Computed values

HSE06 + spin-orbit coupling gives the interface of Ga0.9375In0.0625N with Ga0.875Al0.125N, pseudomorphic on GaN(10−10) a conduction band offset (Ga0.875Al0.125N relative to Ga0.9375In0.0625N) of 0.281 eV, a calculated band gap of Ga0.9375In0.0625N of 2.991 eV and a calculated band gap of Ga0.875Al0.125N of 3.418 eV.

r²SCAN gives BaFe2As2 (space group I4/mmm) (remark: without LO-TO splitting) a top zone-centre optical mode of 262 cm^-1. In the lab, BaFe2As2 (I4/mmm) shows a highest zone-centre phonon of 260 cm⁻¹ (ThCr2Si2-type, single crystal, Raman scattering).